{"formula": "RhTa", "sg": "Pnma", "xc": "PET-OMat-S (machine-learned potential)", "remark": "without LO-TO splitting", "highest Γ-point phonon frequency [cm⁻¹]": 209}
{"formula": "C4Mo2TaV3", "sg": "P-3m1", "xc": "MACE-MPA-0 (machine-learned potential)", "remark": "without LO-TO splitting", "highest Γ-point phonon frequency [cm⁻¹]": 528}
{"formula": "AgHfNbO5", "sg": "C2/c", "case": "keeping the AgHfVO5 lattice", "xc": "DFT (PBEsol)", "remark": "without LO-TO splitting", "highest Γ-point phonon frequency [cm⁻¹]": 938}
{"formula": "Ba2NiO6Pt", "sg": "P-3m1", "xc": "r2SCAN+U", "remark": "without LO-TO splitting", "highest Γ-point phonon frequency [cm⁻¹]": 635}
{"formula": "AgPd2Zr", "sg": "P4/mmm", "xc": "SevenNet-0 (machine-learned potential)", "remark": "without LO-TO splitting", "highest Γ-point phonon frequency [cm⁻¹]": 187}
{"formula": "IrGe2", "sg": "P6/mmm", "xc": "HISS+SOC", "remark": "without LO-TO splitting", "highest Γ-point phonon frequency [cm⁻¹]": 191}
{"formula": "Al2BCHf4", "sg": "P-3m1", "xc": "PET-MAD-S 1.6 (machine-learned potential)", "remark": "without LO-TO splitting", "highest Γ-point phonon frequency [cm⁻¹]": 591}
{"formula": "cubic KO3Ta", "xc": "rev-vdW-DF2", "remark": "without LO-TO splitting", "highest Γ-point phonon frequency [cm⁻¹]": 531, "expt.": "highest zone-centre phonon = 546 cm⁻¹ (single crystal, 300 K, hyper-Raman scattering)"}
{"formula": "BTeF", "sg": "Amm2", "xc": "HSE06+D3", "remark": "without LO-TO splitting", "highest Γ-point phonon frequency [cm⁻¹]": 1311}
{"formula": "perovskite CoF3Na", "xc": "r2SCAN+U", "remark": "without LO-TO splitting", "highest Γ-point phonon frequency [cm⁻¹]": 503}
{"formula": "cubic Laves phase Cr2Ti", "case": "+1.5% biaxial strain parallel to (001)", "xc": "DFT (r2SCAN)", "remark": "without LO-TO splitting", "highest Γ-point phonon frequency [cm⁻¹]": 399}
{"formula": "AgNaPo", "sg": "P4/nmm", "xc": "DFT (r2SCAN)", "remark": "without LO-TO splitting", "highest Γ-point phonon frequency [cm⁻¹]": 133}
{"formula": "BaSr2CaSe4", "sg": "P2/m", "case": "-2% uniaxial strain along [100]", "xc": "PET-OMAD-S+D3(BJ) (machine-learned potential)", "remark": "without LO-TO splitting", "highest Γ-point phonon frequency [cm⁻¹]": 193}
{"formula": "BaAuScS3", "sg": "P21/m", "xc": "DFT (r2SCAN)", "remark": "has imaginary modes; without LO-TO splitting", "highest Γ-point phonon frequency [cm⁻¹]": 299}
{"formula": "Al2Fe6O", "sg": "Fm-3m", "xc": "PET-OMat-S (machine-learned potential)", "remark": "without LO-TO splitting", "highest Γ-point phonon frequency [cm⁻¹]": 314}
{"formula": "AlPd", "sg": "Pmmn", "case": "keeping the NiAl lattice", "xc": "DFT (PBEsol)", "remark": "without LO-TO splitting", "highest Γ-point phonon frequency [cm⁻¹]": 438}